Simulation summary

Task: estimate the r2SCAN meta-GGA result for wolframite-type GaTaO4 in P2/c (-1% biaxial strain in the (010) plane).
Answer: average volume per atom 10 Å3/atom

Q: What does HSE06 hybrid DFT give for ordered Hf0.5Ti0.5Zn in No. 99?
A: The average volume per atom is 17 Å3/atom.

Task: estimate the HSE06 hybrid DFT result for CrAu5 in No. 65 (under biaxial strain of -0.75% in the (001) plane).
Answer: average volume per atom 17 Å3/atom

Q: What does HSE06 hybrid DFT give for Ca3PClBr2 in P4/mmm?
A: The average volume per atom is 28 Å3/atom.

Task: estimate the r2SCAN meta-GGA result for RbSrCoH6 in No. 216.
Answer: average volume per atom 13 Å3/atom

Task: estimate the HSE06 hybrid DFT result for TiMoCu in P4/nmm.
Answer: average volume per atom 14 Å3/atom

Task: estimate the r2SCAN meta-GGA result for Ba2FeH6 in No. 225.
Answer: average volume per atom 13 Å3/atom

Q: What does BEEF-vdW give for TiS in Cmcm?
A: The average volume per atom is 15 Å3/atom.
In experiments on TiS (R-3m), the volume is 14.86 Å³/atom (diffraction).

Q: What does r²SCAN+rVV10 give for KFePuSe3 in No. 11?
A: The average volume per atom is 28 Å3/atom.

Task: estimate the OFR2 result for C11b molybdenum digermanide (uniaxial strain ε = +0.8% along [001]).
Answer: average volume per atom 15 Å3/atom
As measured, unstrained MoGe2 (Pnma) has a volume of 15.65 Å³/atom (diffraction).

Task: estimate the DFT (PBEsol) result for Mn2CoSi3 in No. 65.
Answer: average volume per atom 13 Å3/atom

Task: estimate the r2SCAN meta-GGA result for Li2Zn3O4 in I-43m.
Answer: average volume per atom 11 Å3/atom

Task: estimate the r2SCAN meta-GGA result for V2Rh6Pt in No. 12.
Answer: average volume per atom 14 Å3/atom

Task: estimate the r2SCAN meta-GGA result for Pr3SbO7 in No. 63.
Answer: average volume per atom 15 Å3/atom

Task: estimate the r2SCAN meta-GGA result for BaIn4Se7 in No. 7.
Answer: average volume per atom 31 Å3/atom

Task: estimate the r²SCAN+rVV10 result for Rb2ZrTe3 in No. 15.
Answer: average volume per atom 41 Å3/atom

Task: estimate the r2SCAN meta-GGA result for La7In3 in No. 71.
Answer: average volume per atom 33 Å3/atom

Q: What does r2SCAN meta-GGA give for InGaGeS in No. 24?
A: The average volume per atom is 25 Å3/atom.

Task: estimate the DFT (PBEsol) result for InAl3Sb2As2 in Cm (+1.6% biaxial strain in the (010) plane).
Answer: average volume per atom 28 Å3/atom

Q: What does HSE06 hybrid DFT give for HfTi2Zn3 in No. 123?
A: The average volume per atom is 16 Å3/atom.

Q: What does r2SCAN meta-GGA give for ordered CsGe0.75Si0.25 in No. 218?
A: The average volume per atom is 40 Å3/atom.

Task: estimate the r2SCAN meta-GGA result for HfRhAl in No. 62.
Answer: average volume per atom 17 Å3/atom

Q: What does PET-OMat-S (machine-learned potential) give for La3Tl2Al in No. 12?
A: The average volume per atom is 30 Å3/atom.

Q: What does r2SCAN meta-GGA give for Co3Ag in No. 187?
A: The average volume per atom is 13 Å3/atom.